monoclinic HgCdO₂ (Cm) by DFT (r2SCAN) => mass per unit volume 9.11 g/cm^3, cohesive energy (E_coh) 2.64 eV atom⁻¹
alpha-hafnium, at 6 GPa by DFT (PBE) => density of electronic states g(E) within roughly 0.2 eV on either side of the Fermi level 0.766 states/eV per atom, average electron speed at the Fermi level 3.690 10⁵ m/s
GdMn3V4O12 (Im-3) by r2SCAN+U => formation energy per atom -2.55 eV atom⁻¹
orthorhombic WMoS₄ (Pmmn), ultrathin sheet, 2 layers by HSE06@PBE => theoretical energy band gap 1.82 eV; vs expt.: WMoS4 (alloy, P63/mmc): band gap = 2.2 eV (1 layer, 300 K, scanning tunnelling spectroscopy)